Values from experiment

Experiments find that ErCo2Ge2 (I4/mmm, of the Er moments, by heat capacity, on a single crystal, for Er) has a Néel temperature of 4.5 K.

Experiment gives NiMoO4 (P2/c) a Néel temperature of 60 K.

Experiments find that Ni2SnU2 (P4/mbm, of the U moments, from the heat capacity, on a single crystal, for U) has a Néel temperature of 25 K.